Simulation summary

When triclinic CuInI2Br2 (P1, no. 1) is calculated with r²SCAN+rVV10, the mean atomic volume is 33.6 Å³/atom.
When monoclinic Ag3Ru4Te8SBr (P21, no. 4) is calculated with r²SCAN+rVV10, the mean atomic volume is 22.7 Å³/atom.
When tetragonal Ca2ScPt7As3 (I-4m2, no. 119) is calculated with DFT-r2SCAN, the mean atomic volume is 18.3 Å³/atom.
We ran r²SCAN+rVV10 on hexagonal BaLaSe2 (P63/mmc, no. 194) and found that its mean atomic volume is 31.4 Å³/atom.
When monoclinic AgAl2Te3Br (Cm, no. 8) is calculated with r²SCAN+rVV10, the mean atomic volume is 32.0 Å³/atom.
We ran DFT-r2SCAN on aragonite CaCO3 (Pnma) and found that its mean atomic volume is 11.2 Å³/atom. Experiment gives CaCO3 (Pnma) a volume of 11.35 Å³/atom (diffraction).
When In9Ga2Bi (P4/mmm) is calculated with DFT-r2SCAN, the mean atomic volume is 25.6 Å³/atom.
We ran PET-OMat-S (machine-learned potential) on RhNiCu2 (Fm-3m) and found that its mean atomic volume is 12.3 Å³/atom.